Computed values

formula, space group, case, lab value, functional, result
LaMn2Ge2, I4/mmm, -, -, DFT (r2SCAN), Fermi-level density of states 0.42 per eV per atom
rhombohedral Sr3P2O8(0001)/hexagonal ZnO(10-10) heterojunction, -, -, -, r2SCAN+rVV10 with HSE06 band edges, valence-band edge of the film above that of the substrate -0.407 eV; conduction-band edge of the film above that of the substrate 4.61 eV
cesium rubidium vanadium selenide CsRb2VSe4, I-42m, -, -, r2SCAN+rVV10, selenium 4p occupation number per atom 4.8; centre of gravity of the occupied Se 4p states with respect to the top of the valence band -1.36 eV
C24H38Cu4I6N4O4, P-1, -, -, r2SCAN+rVV10, energy above hull (E_hull) 188 meV per atom; cohesive energy 4.31 eV per atom; crystal density 2.70 g/cm³; formation energy with SOC -0.186 eV per atom
silver palladium fluoride AgPdF4, P2_1/c, -, -, DFT (r2SCAN), largest sphere-integrated spin magnetic moment 0.59 μB; energy change from the most favourable altermagnetic order to the most favourable competing order -1.1 meV per magnetic atom
tantalum selenide Ta2Se, P4/nmm, -, "band gap 0 eV (a metal, no gap)", r2SCAN+D4, computed bandgap 0.00 eV
ZnSiAsP, Cc, electrons in the conduction band, -, r2SCAN + SOC, peak τ-scaled power factor σS²/τ at 300 K 11 ×10¹⁰ W/(m K² s); peak τ-scaled power factor σS²/τ at 600 K 32 ×10¹⁰ W/(m K² s); peak τ-scaled power factor σS²/τ at 900 K 61 ×10¹⁰ W/(m K² s)
silver gallium tin selenide AgGaSnSe4, I-4, -, -, r2SCAN+rVV10, electron DOS effective mass 0.17 m₀; effective conduction band density of states (300 K) 1.8e+18 per cm³; splitting between the lowest and second-lowest conduction bands 1.66 eV; effective hole mass 0.78 m₀; effective hole mass for density of states calculations 1.5 m₀; effective valence band density of states (300 K) 4.7e+19 per cm³
Ti0.75Hf0.25O2, Pbca, random alloy, -, hybrid DFT (HSE06), computed bandgap 4.13 eV
intermetallic Sc4Rh3Cu, P4/mmm, -, -, DFT (r2SCAN), bulk modulus B_0 132 GPa
intermetallic Ti2V2Al3, Cmmm, -, -, DFT (r2SCAN), formation energy -0.32 eV per atom
intermetallic Li3Ca3RhPd2, P-62m, -, -, BEEF-vdW, crystal density 3.97 g/cm³; density of states at the Fermi energy 0.41 per eV per atom
intermetallic CaCu2In2, C2/m, -, -, DFT (r2SCAN), bulk modulus B_0 62 GPa
rubidium potassium gallium iodide RbK2GaI4, P2/m, -, -, r2SCAN+rVV10, rubidium 4p occupation number per atom 6.0; centre of gravity of the occupied Rb 4p states with respect to the top of the valence band -9.86 eV; potassium 3p occupation number per atom 6.0; centre of gravity of the occupied K 3p states with respect to the top of the valence band -12.89 eV; gallium 4s occupation number per atom 2.0; centre of gravity of the occupied Ga 4s states with respect to the top of the valence band -3.11 eV
intermetallic Y3Ni2Ga7, Cmmm, -, -, DFT (r2SCAN), bulk modulus B_0 94 GPa
Co3InSn2, P6/mmm, (20-21) surface, -, DFT-PBEsol, work function 4.53 eV